DFT results

## ScO2 (C2/m), +2.4% biaxial strain in the (001) plane
HSE06+BSE results
binding energy of the lowest direct exciton: 0.741 eV
energy of the lowest bright exciton: 4.577 eV
refractive index at 589 nm with excitons: 2.210

## tetragonal beryllium monoxide (P42/mnm, tetragonal), +1.2% biaxial strain in the (001) plane
HSE06+BSE results
binding energy of the lowest direct exciton: 0.726 eV
refractive index at 589 nm with excitons: 1.756
experiment: unstrained BeO (hexagonal, P63mc): refractive index 1.719 (293 K); unstrained BeO (wurtzite, P63mc): exciton binding energy 175 meV

## trigonal Mo2AlInO8 (P-3m1, trigonal)
HSE06+BSE results
binding energy of the lowest direct exciton: 1.185 eV
energy of the lowest bright exciton: 3.140 eV
refractive index at 589 nm with excitons: 2.172

## CaO2 (Cmcm)
HSE06+BSE results
binding energy of the lowest direct exciton: 2.621 eV

## NaGeO6I (P312), -1% biaxial strain in the (0001) plane
HSE06+BSE results
binding energy of the lowest direct exciton: 1.525 eV
energy of the lowest bright exciton: 4.297 eV
refractive index at 589 nm with excitons: 1.859

## SeOF2 (Pca21), at 8 GPa
G0W0+BSE results
binding energy of the lowest direct exciton: 0.815 eV
refractive index at 589 nm with excitons: 1.925

## SnSi5N8 (I-4), on the lattice of GeSi5N8
G0W0+BSE results
binding energy of the lowest direct exciton: 0.451 eV
energy of the lowest bright exciton: 5.037 eV
refractive index at 589 nm with excitons: 2.241

## orthorhombic TlK2Cl3 (Immm, orthorhombic), (001) facet, 6.7 Å film
HSE06+BSE results
binding energy of the lowest direct exciton: 1.747 eV
energy of the lowest bright exciton: 2.793 eV

## orthorhombic aluminum(III) oxide (Cmc21, orthorhombic)
HSE06+BSE results
binding energy of the lowest direct exciton: 0.936 eV
energy of the lowest bright exciton: 5.064 eV
refractive index at 589 nm with excitons: 1.649
experiment: Al2O3 (R-3c): exciton binding 0.13 eV (from a model of the critical points, by vacuum ultraviolet spectroscopy); Al2O3 (sapphire, R-3c): refractive index 1.755 (at 1000 nm)

## trigonal SnSrF6 (P312, trigonal), +5.4% shear strain between [11-20] and [1-100]
HSE06+BSE results
binding energy of the lowest direct exciton: 2.882 eV
energy of the lowest bright exciton: 5.546 eV
refractive index at 589 nm with excitons: 1.483

## cubic YKFr2Br6 (Fm-3m, cubic)
HSE06+BSE results
binding energy of the lowest direct exciton: 1.309 eV
energy of the lowest bright exciton: 4.433 eV
refractive index at 589 nm with excitons: 1.901

## monoclinic lead(II) oxalate (C2/c, monoclinic), +1.6% biaxial strain in the (010) plane, other dimensions held
HSE06+BSE results
binding energy of the lowest direct exciton: 1.659 eV
refractive index at 589 nm with excitons: 2.058